crystal & space group & system & measured & method & refractive index at 589 nm with excitons \\
\hline
MgAl$_{2}$GeN$_{4}$ & I$\bar{4}$2m, #121 & +1.5% biaxial strain in the (100) plane & - & HSE06+BSE & 2.298 \\
AlBN$_{2}$ & Pmn2$_{1}$, #31 & at 4 GPa & - & HSE06+BSE & 2.216 \\
spinel CdAl$_{2}$O$_{4}$ & - & at 4 GPa & - & HSE06+BSE & 1.883 \\
Cs$_{2}$TlInBr$_{4}$ & P2/m, #10 & - & - & G0W0+BSE & 1.962 \\
rocksalt BaS & Fm$\bar{3}$m, #225 & +1.6% biaxial strain in the (111) plane & unstrained BaS (Fm-3m): refractive index = 2.155 (at 589 nm) & G0W0+BSE & 2.245 \\
Ba₂HFI₂ & No. 115 & - & - & HSE06+BSE & 2.256 \\
SnGeSi$_{2}$O$_{8}$ & Immm, #71 & - & - & HSE06+BSE & 1.895 \\
Mg$_{2}$RuH$_{6}$ & Fm$\bar{3}$m, #225 & - & - & HSE06+BSE & 2.408 \\
MgLu$_{2}$SiO$_{6}$ & R$\bar{3}$, #148 & - & - & HSE06+BSE & 2.057 \\